## sodium iodide (100) with a barium zinc oxysulfide (010) overlayer
r²SCAN+rVV10 results
work of separation: 0.290 J/m²
shortest distance across: 2.86 Å
interface dipole: 0.591 eV

## MnP-type IrSi (Pnma)
HSEsol results
volume: 13.7 Å³/atom
experiment: volume 13.99 Å³/atom (diffraction)